Simulation summary

* weberite calcium pyroantimonate: r2SCAN hull distance 0.0 meV atom⁻¹, E_coh per atom 5.01 eV/atom, mass per unit volume 5.17 g/cm^3, formation enthalpy with spin-orbit coupling -2.352 eV/atom
* corundum (aluminium oxide), (F_{O}–Hf_{Al}) defect complex: HSE06 (remark: some electrons of F_O–Hf_Al(-4) may be the host's own; shallow levels aren't counted) lowest stable charge state -4 e
* Bi3CuO6 (P2/m), (110) surface, ending in O over O and BiO, from the bulk band edges: HSE06 surface ionization energy 6.23 eV
* rhombohedral AlFe₆Ge (112̄0) surface (R3̄m): r2SCAN surface energy 1.90 J/m^2
* LiV3Se4 (P-43m): r2SCAN maximum magnetic moment on an individual atom 2.27 μB, saturation magnetization 0.49 T, abs((N_↑ − N_↓)/(N_↑ + N_↓)) at E_F 100 %, energy of the lowest non-ferromagnetic order relative to the ferromagnetic state 84 meV per magnetic atom
* tetragonal argentous oxide (Ag₂O) (P4₂/mnm): r²SCAN+D3(BJ)-ATM volume 15.6 A^3/atom; vs experimental value: Ag2O (Pn-3m): volume 17.50 Å³/atom (diffraction)
* RbZnSb (P63/mmc): PBEsol elastic constant C13 7.70 GPa, elastic constant C33 34.10 GPa, elastic constant C44 11.89 GPa, ν_H 0.221, longitudinal sound velocity v_l (polycrystalline) 3.382 km/s, transverse wave speed c_T in a polycrystalline solid 2.025 km/s
* monoclinic PaKRb₂Se₄ (P2/m): r²SCAN+rVV10 occupied Pa 5f band center relative to the valence band maximum -0.98 eV, Se 4p PDOS per atom integrated over occupied states 4.7, occupied Se 4p band center relative to the valence band maximum -1.42 eV
* rhombohedral Ag₆TeO₈ (R3̄): r2SCAN B_0 46 GPa
* SnPo (P213): HSE06 calculated E_g 0.94 eV
* tetragonal Mn₄Ho₈Ba₅O₂₁ (I4/m): r²SCAN+U splitting between the top valence band and the next same-spin band 0.00 eV
* monoclinic V₂Zn₄O₉ (P2₁), conduction electrons: r²SCAN+SOC 300 K Seebeck coefficient when doped to 1e+18 carriers per cubic centimeter -661 μV/K, 300 K Seebeck coefficient when doped to 1e+19 carriers per cubic centimeter -463 μV/K, 300 K Seebeck coefficient when doped to 1e+20 carriers per cubic centimeter -264 μV/K, 300 K Seebeck coefficient when doped to 1e+21 carriers per cubic centimeter -65 μV/K
* orthorhombic Pt₅FeMg₂ (Pbam): r2SCAN calculated E_g 0.00 eV
* hexagonal Zn₂Ta (P6₃/mmc): r2SCAN ε″ (interband, 0.5 eV) 79, ε″ (interband, 0.75 eV) 45, ε″ (interband, 1 eV) 39, ε″ (interband, 1.25 eV) 38, ε″ (interband, 1.5 eV) 33, ε″ (interband, 2 eV) 19
* La2Ir2GeSi (P4mm): PBEsol min. optical phonon freq. at Γ (imag. as negative) 99.98 cm⁻¹
* tetragonal PtRh (P4/mmm): r2SCAN ε″ (interband, 0.5 eV) 96, ε″ (interband, 0.75 eV) 68, ε″ (interband, 1 eV) 53, ε″ (interband, 1.25 eV) 43, ε″ (interband, 1.5 eV) 37, ε″ (interband, 2 eV) 25
* hexagonal VBeLa₃S₇ (P6₃): r2SCAN lanthanum electric field gradient (V_zz) 11.9 ×10²¹ V/m², asymmetry parameter of the electric field gradient at La 0.39, magnitude of C_Q(La) 59.2 MHz, highest La NQR frequency 12.5 MHz, beryllium electric field gradient (V_zz) 0.036 ×10²¹ V/m², asymmetry parameter of the electric field gradient at Be 0.18
* monoclinic tripotassium hydrogen diselenate (K₃HSe₂O₈) (C2/c): r2SCAN nearest-neighbour bond length d(H–O) 1.21 Å, nearest-neighbour bond length d(Se–O) 1.63 Å, nearest-neighbour bond length d(K–O) 2.71 Å
* orthorhombic WHfB₂ (Amm2): r2SCAN intensity reflection coefficient at 450 nm 46 %, intensity reflection coefficient at 550 nm 54 %, intensity reflection coefficient at 633 nm 58 %, intensity reflection coefficient at 650 nm 59 %
* monoclinic Hg₂Cd₄Se₂TeS₃ (C2): Stillinger-Weber (force field) B_0 56 GPa
* UB2C (R-3m): r2SCAN CIELAB lightness L* 73, redness (a*) 2, CIE b* 3, chroma in the CIE L*a*b* colour space 3
* tetragonal RhZrMg (P4/nmm): r2SCAN Re(ε) at 633 nm 4.7, imaginary relative permittivity (2nk) at 633 nm 21
* Er4Ni2InGe4 (C2/m): r2SCAN rigidity modulus 63.6 GPa, Young modulus 157 GPa, Poisson ratio (ν) 0.24, mass per unit volume 9.38 g/cm^3, K 99.9 GPa, universal anisotropy index A^U 0.24
* tetragonal IrRhLa₂P₂O₂ (P4̄m2): r2SCAN partial DOS of La 5d states at E_F per eV and La atom 0.15, partial DOS of La 4f states at E_F per eV and La atom 0.058, partial DOS of Rh 4d states at E_F per eV and Rh atom 1.10, partial DOS of Ir 5d states at E_F per eV and Ir atom 0.97, partial DOS of P 3p states at E_F per eV and P atom 0.43, partial DOS of O 2p states at E_F per eV and O atom 0.031